First-principles data

Within r2SCAN, In₃AuSr in Fmm2 is found to have a lattice constant a of 6.490 Å, a lattice constant b of 6.515 Å, a lattice constant c of 12.48 Å, a density of 7.917 g/cm³, a mean distance to the nearest neighbour of 2.906 Å and a mean distance from Sr to its 16 nearest neighbours of 3.699 Å.

GaInNAs in Pmn2₁ was studied in r2SCAN, where its lattice constant a equals 3.760 Å, its lattice constant b equals 6.446 Å, its lattice constant c equals 6.180 Å, its density equals 6.063 g/cm³, its mean distance to the nearest neighbour equals 2.127 Å and its mean distance from N to its nearest neighbour equals 1.942 Å.

Within HSE06, Se substituting for S (site 2 of 3) in wurtzite-stannite Cu2ZnGeS4 in Pmn21 (1 in 16) is found to have a lattice constant a of 7.479 Å, a lattice constant b of 6.563 Å, a lattice constant c of 6.233 Å, a mean distance from the doped site to its 4 nearest neighbours of 2.405 Å and a change in volume per atom of 0.989 %.

Within r2SCAN, Sn substituting for Mo in MoAl5 in C2/c (1 in 6) is found to have a lattice constant a of 8.534 Å, a lattice constant b of 4.923 Å, a lattice constant c of 9.345 Å, a mean distance from the doped site to its 12 nearest neighbours of 2.890 Å and a change in volume per atom of 2.818 %.

Within r2SCAN, AlCsTe₂ in Ama2 is found to have a lattice constant a of 6.690 Å, a lattice constant b of 14.11 Å, a lattice constant c of 7.860 Å, a density of 3.717 g/cm³ and a mean distance to the nearest neighbour of 2.933 Å.

ordered Zr₀.₅Ti₀.₅Te₂ in P2/m was studied in rVV10, where its lattice constant a equals 6.650 Å, its lattice constant b equals 3.926 Å, its lattice constant c equals 6.816 Å, its density equals 6.060 g/cm³, its mean distance to the nearest neighbour equals 2.843 Å and its β of the conventional cell equals 90.04 °. Measurements on it find c = 6.55 Å (X-ray diffraction, on the paper's own axes).

ordered ZnS₀.₂₅Se₀.₇₅ in Amm2 (-0.5% uniaxial strain along [010]) was studied in r2SCAN, where its lattice constant a equals 3.958 Å, its lattice constant b equals 7.874 Å, its lattice constant c equals 11.22 Å, its density equals 5.038 g/cm³, its mean distance to the nearest neighbour equals 2.392 Å and its shortest distance from S to its first shell of neighbours equals 2.350 Å.

Within PBE+D3, LaAgSb2 in P4/nmm is found to have a lattice constant a of 4.387 Å and a lattice constant c of 10.644 Å. When it is measured, a = 4.391, c = 10.848 Å (tetragonal ZrCuSi2-type, powder XRD).

stibnite (antimony sulfide) was studied in PBE0, where its lattice constant a equals 12.019 Å, its lattice constant b equals 3.820 Å and its lattice constant c equals 11.406 Å. In experiments on it, a = 11.282, b = 3.83, c = 11.225 Å (diffraction, on the paper's own axes).

Within r2SCAN, ordered In₀.₂₅Al₀.₇₅P₀.₂₅As₀.₇₅ in Pmm2 (at 4 GPa) is found to have a lattice constant a of 3.986 Å, a lattice constant b of 3.986 Å, a lattice constant c of 11.28 Å, a density of 4.182 g/cm³, a mean distance to the nearest neighbour of 2.418 Å and a shortest distance from As to its first shell of neighbours of 2.411 Å.

Within r2SCAN, CoTi₃ in C2/m is found to have a lattice constant a of 5.338 Å, a lattice constant b of 8.822 Å, a lattice constant c of 3.071 Å, a density of 5.681 g/cm³, a mean distance to the nearest neighbour of 2.557 Å and a mean distance from Co to its 8 nearest neighbours of 2.595 Å.

WTeO₆ in Cmmm (+1.6% biaxial strain in the (100) plane) was studied in r2SCAN, where its lattice constant a equals 7.276 Å, its lattice constant b equals 12.88 Å, its lattice constant c equals 7.689 Å, its density equals 5.634 g/cm³, its mean distance to the nearest neighbour equals 1.907 Å and its shortest distance from O to its first shell of neighbours equals 1.882 Å.